Computed values

Calculations on BaAgB₃S₆ in No. 9 with r²SCAN (remark: without LO-TO splitting) yield an ω_max(Γ) of 940 cm⁻¹. Calculations on CoAu₄Cu₃ in No. 156 with EAM (force field) (remark: without LO-TO splitting) yield an ω_max(Γ) of 219 cm⁻¹. With r²SCAN+rVV10, we obtain for NdSbTe in No. 129 (remark: has imaginary modes; without LO-TO splitting) an ω_max(Γ) of 141 cm⁻¹. Calculations on Ag2ZnSiS4 in I-4 (-0.8% uniaxial strain along [110]) with GGA-PBEsol (remark: without LO-TO splitting) yield an ω_max(Γ) of 487 cm⁻¹. With GGA-PBEsol, we obtain for MgGa₄P₄S in No. 160 (at the lattice parameters of CdGa₄P₄S) (remark: without LO-TO splitting) an ω_max(Γ) of 396 cm⁻¹. With AM05, we obtain for CaRhO₆Br in No. 149 (remark: without LO-TO splitting) an ω_max(Γ) of 682 cm⁻¹. Calculations on Sr₂BaIn in No. 99 (at the lattice parameters of Sr₂BaAl) with SevenNet-0 (machine-learned potential) (remark: without LO-TO splitting) yield an ω_max(Γ) of 89 cm⁻¹. With HSE, we obtain for WGe₂ (tungsten digermanide) in No. 139 ((001)-plane biaxial strain: +2%) (remark: without LO-TO splitting) an ω_max(Γ) of 282 cm⁻¹. Calculations on MgCdZn₃O₅ in No. 160 with r²SCAN (remark: without LO-TO splitting) yield an ω_max(Γ) of 638 cm⁻¹. With r²SCAN, we obtain for NiSn in P21/m (on the lattice of CuSn) (remark: without LO-TO splitting) an ω_max(Γ) of 197 cm⁻¹. In the lab, Si3N4 (P63/m) shows a highest zone-centre phonon of 1047 cm⁻¹ (Raman). With r²SCAN, we obtain for β-silicon nitride (remark: without LO-TO splitting) an ω_max(Γ) of 1069 cm⁻¹. With r²SCAN, we obtain for Cs₃SO₄H in No. 215 (at the lattice parameters of Cs₃SO₄F) (remark: without LO-TO splitting) an ω_max(Γ) of 1081 cm⁻¹. Calculations on Cs₄ZnP₂ in No. 166 ((0001)-plane biaxial strain: -0.8%) with GGA-PBEsol (remark: without LO-TO splitting) yield an ω_max(Γ) of 409 cm⁻¹. With DFT-LDA, we obtain for Sc2SeTe in R-3m (remark: without LO-TO splitting) an ω_max(Γ) of 267 cm⁻¹. With r²SCAN, we obtain for In₂CuO₄ in No. 130 (at the lattice parameters of Bi₂CuO₄) (remark: without LO-TO splitting) an ω_max(Γ) of 543 cm⁻¹. When ErPO4 (I41/amd) is measured, the highest zone-centre phonon is 1058 cm⁻¹ (295 K, micro-Raman). Calculations on tetragonal erbium phosphate with PBE+D3 (remark: without LO-TO splitting) yield an ω_max(Γ) of 1034 cm⁻¹. Calculations on Ga₇As₆N in No. 119 with PET-MAD-S 1.6+D3(BJ) (machine-learned potential) (remark: without LO-TO splitting) yield an ω_max(Γ) of 458 cm⁻¹. Calculations on MgTa₂O₆ (magnesium tantalate) in No. 12 with SevenNet-l3i5 (machine-learned potential) (remark: without LO-TO splitting) yield an ω_max(Γ) of 829 cm⁻¹. With r²SCAN, we obtain for Ba(PF₆)F in No. 2 (remark: without LO-TO splitting) an ω_max(Γ) of 854 cm⁻¹. With HSE, we obtain for ZrIrAuZn in No. 119 (remark: without LO-TO splitting) an ω_max(Γ) of 227 cm⁻¹. With GGA-PBEsol, we obtain for SrYZn₂Ga₂ in No. 164 (remark: without LO-TO splitting) an ω_max(Γ) of 211 cm⁻¹. With GGA-PBEsol, we obtain for K₂AsBr₅ in No. 5 (remark: without LO-TO splitting) an ω_max(Γ) of 230 cm⁻¹. Calculations on Ta₂CdCl₆ in No. 12 with HSE06+D3(BJ) (remark: without LO-TO splitting) yield an ω_max(Γ) of 366 cm⁻¹. Calculations on GaPTeSe₃ in No. 1 with r²SCAN+rVV10 (remark: without LO-TO splitting) yield an ω_max(Γ) of 409 cm⁻¹.